DFT results

crystal, space group, system, method, remark, result, expt.
Ag3InCl2F6, "C2/m, No. 12", -, r²SCAN, -, minimum In–F interatomic distance 2.07 angstrom; minimum Ag–F interatomic distance 2.37 angstrom; minimum Ag–Cl interatomic distance 2.43 angstrom, -
SrPdAu2, R-3m, -, r²SCAN, -, "CIELAB lightness L* 78; a* 1; CIELAB b* (+ yellow, − blue) 1; chroma (C*ab) 2", -
Sr2MgZn3In4, "P-4m2, No. 115", -, r²SCAN, -, bare conduction-electron plasma energy Ep 5.40 eV; smallest principal Drude plasma energy ħω_p 4.88 eV; first (lowest) plasmon energy 11.15 eV; plasmonic figure of merit −ε′/ε″ at 633 nm 0.17; total solar absorptance of an opaque surface 38 %; daylight transmission at 10 nm thickness 24 %, -
NiRh5Ga4, "P4/mmm, No. 123", -, r²SCAN + spin-orbit coupling, -, Ni orbital moment for magnetization along the c axis 0.087 Bohr magnetons; μ_orb of Ni (spins ∥ a) 0.080 Bohr magnetons, -
Nb2AlSb3, "P-4m2, No. 115", -, r²SCAN, -, Sb 5p-band center vs. EF (occupied states) -3.77 eV, -
beta-AgGaO2, -, -, "self-consistent phonons (a learned potential corrected by r²SCAN, on DFT's structure as the potential relaxed it when warm)", -, "vibrational free energy F_vib at room temperature (SCPH, r²SCAN-corrected ML potential) 10.6 meV per atom; volume at room temperature from SCPH with an r2SCAN-corrected machine-learned potential 13.75 Å³/atom; anharmonicity score σ^A at room temperature from SCPH using an r2SCAN-corrected MLIP 0.25", "volume 13.59 Å³/atom (293 K, diffraction)"
Er3Pd8Sb4, "Fm-3m, No. 225", -, r²SCAN, -, shear elastic modulus 32.8 GPa; Young's modulus E 90.7 GPa; transverse contraction ratio 0.38; calculated density 10.8 g cm⁻³; hydrostatic bulk modulus 129 GPa; elastic anisotropy (universal index) 0.02, -
RaGdCuS3, "Cmcm, No. 63", -, r²SCAN, -, CBM effective mass 0.60 m0, -
LiMgMn2GeAs, "Pmm2, No. 25", (0 0 1) surface, r²SCAN, may be polar, surface energy per unit area 0.75 J m-2, -
Cu(111) [Fm-3m] on a BAsO4(100) [I-4] substrate, -, -, r²SCAN+rVV10, -, shortest nearest-neighbour distance across the interface 1.87 angstrom; interface dipole (ID) -1.14 eV, -
Pd5Ag, "Cmmm, No. 65", -, r²SCAN, -, magnetization M 0.16 μB per atom, -
Cs2Ca2H2ClF3, "Fmmm, No. 69", -, PET-MAD-S 1.6 (machine-learned potential), -, K0 36 GPa, -
Cu2HfTe3, "C2/m, No. 12", -, r²SCAN, -, "RMS atomic displacement (Te, a axis, 298 K) 0.096 angstrom; rms displacement of Te along the b axis at 298 K 0.095 angstrom; square root of the c-axis mean-square displacement (MSD) of Te at 298 K 0.093 angstrom", -
SrZnVF6, P312, at 300 K, r²SCAN+U, -, lattice contribution to the thermal conductivity parallel to a 3.4 W m⁻¹ K⁻¹; κ_lat (b axis) 3.4 W m⁻¹ K⁻¹; lattice thermal conductivity κl in the c direction 3.0 W m⁻¹ K⁻¹, -
SrIr2GeSi, "I4mm, No. 107", -, r²SCAN, -, worst-axis ρ0λ 25.5 ×10⁻¹⁶ Ω m², -
"glassy Ta2O5-La2O3 (35 mol% La2O3, balance Ta2O5)", -, -, r²SCAN+rVV10, a learned potential made the glass, site-averaged La Born charge 4.40 e; site-averaged O Born charge -2.40 e; site-averaged Ta Born charge 5.57 e, -
V2FePt9, P4/mmm, -, PBEsol, -, aggregate shear-wave velocity VS 2.509 km s⁻¹; θD from elastic constants 343.1 K, -
Ti5MoZn4, P4/mmm, -, r²SCAN, -, calculated density 6.36 g cm⁻³; energy relative to the most stable decomposition products 20 meV per atom; atomization energy per atom 3.71 eV per atom; electronic density of states at the Fermi level N(EF) 0.55 per eV per atom, -
C13H12F3NO2, P21, -, r²SCAN+rVV10, -, energy separation between the two highest valence bands 0.03 eV, -
Ca3In2Ge3, Cmcm, -, r²SCAN, -, average Bader charge of Ca 1.36 e; average Bader charge of In -0.13 e; average Bader charge of Ge -1.27 e, -
Zr2Nb2C3, C2/m, -, r²SCAN, -, magnetization M 0.00 μB per atom, -
"glassy HfO2-Ta2O5-WO3 (22.7 mol% Ta2O5 and 19.6 mol% WO3, balance HfO2)", -, -, r²SCAN+rVV10, a learned potential made the glass, mass density (ρ) 7.814 g cm⁻³; elastic modulus 91.228 GPa; average coordination number of the cations 5.905; average bond distance 2.015 angstrom; ΔE_form -3.147 eV per atom, -
Ca2Cu2AsSb, P-6m2, "neutral H interstitial, 24-atom cell, from the pure elements", PET-OMat-S (machine-learned potential), -, E_f 0.26 eV, -
BiInAl2S6, "C2/c, No. 15", holes, HSE06 + spin-orbit coupling, -, S at carrier concentration 1e+18 cm⁻³ and T = 300 K 510 μV K⁻¹; S at carrier concentration 1e+19 cm⁻³ and T = 300 K 314 μV K⁻¹; S at carrier concentration 1e+20 cm⁻³ and T = 300 K 137 μV K⁻¹; S at carrier concentration 1e+21 cm⁻³ and T = 300 K 31 μV K⁻¹, -
GdBiO4, "P21/c, No. 14", evaluated at temperature T = 300 K, r²SCAN, -, intragrain lattice thermal conductivity along a for a grain size of 100 nm 1.6 W m⁻¹ K⁻¹; b-axis lattice thermal conductivity of a single 100 nm grain 2.5 W m⁻¹ K⁻¹; intragranular κ_lat along the c axis (grain size 100 nm) 2.5 W m⁻¹ K⁻¹, -
CaCd3Ru2Zn6, "R3m, No. 160", -, PBEsol, -, atomic volume 16.3 Å³/atom, -
MgFe2Mo2O8Cl2, C2/m, -, r²SCAN+U, -, Cl 3p PDOS per atom integrated over occupied states 5.7; centroid of the occupied Cl 3p PDOS (E_VBM = 0) -2.74 eV, -
ZrCrSi, P4/nmm, -, r²SCAN, -, calculated bandgap 0.00 eV, -
CdGa4P4S, "R3m, No. 160", -, r²SCAN, signs depend on the cell's orientation, e15 -0.02 C/m2; e22 0.04 C/m2; e31 0.00 C/m2; e33 0.00 C/m2, -
Ra2MnS3, Pnma, -, HSE06, -, calculated bandgap 2.96 eV, -
Au3Bi4, C2/m, -, r²SCAN+rVV10, -, volume-normalized absorption cross section of a small nanosphere in water (400–700 nm) 9.3 μm²/μm³; volume-normalized absorption cross section of a small nanosphere in water (700–1350 nm) 2.1 μm²/μm³, -
Rb2NpF6, "P-31m, No. 162", -, HSE06, -, calculated minimum direct band gap 4.21 eV, -